Simulation summary

With r2SCAN+rVV10, we obtain for TaN(10-10) [P-6m2] on top of CaZn2P2(0001) [P-3m1] (remark: this method failed a lab check: work of separation) a work of separation of 0.70 J/m². With PET-OMAD-S (machine-learned potential), we obtain for Ir2Cu5 (space group C2/m) a bulk modulus of 204 GPa. With r2SCAN+rVV10 shifted to the HSE06 gap, we obtain for triclinic C17H18O3S (space group P-1, #2) an onset of direct absorption at 1 per μm of 4.53 eV, a calculated onset above band gap of 0.02 eV, an onset of direct absorption at 10 per μm of 4.82 eV, a direct absorption at 589 nm of 0.00 per μm and an efficiency of an ideal solar cell 0.5 μm thick by direct absorption of 0.0 %. With r2SCAN+rVV10, we obtain for monoclinic Cs2Ge2Se5 (space group C2/c, #15) a mean Bader basin volume (Cs) of 39.5 Å³, a mean Bader basin volume (Ge) of 15.6 Å³ and a mean Bader basin volume (Se) of 40.4 Å³. Experimentally, LaScO3 (Pnma) has a refractive index of 2.11 (film, ellipsometry at 400 nm). With r2SCAN, of the electrons alone, at long wavelengths, we obtain for rhombohedral lanthanum scandate (space group R3c, #161) a birefringence of 0.091 and a refractive index of 2.156. With HSE06, we obtain for orthorhombic NaNiPu2S4 (space group Cmcm, #63) a calculated band gap of 0.0 eV. With r2SCAN-L, we obtain for cubic MgHfIrZn (space group F-43m, #216) a volume of 17 Å³ per atom. Experiment gives MgF2 (P42/mnm) a refractive index of 1.333 (at 5300 nm, in the basal plane) and a refractive index of 1.379 (at 2000 nm, along c). With r2SCAN shifted to the HSE06 gap, we obtain for sellaite (magnesium fluoride) a refractive index at 589 nm (across c) of 1.37 and a refractive index at 589 nm (along c) of 1.39.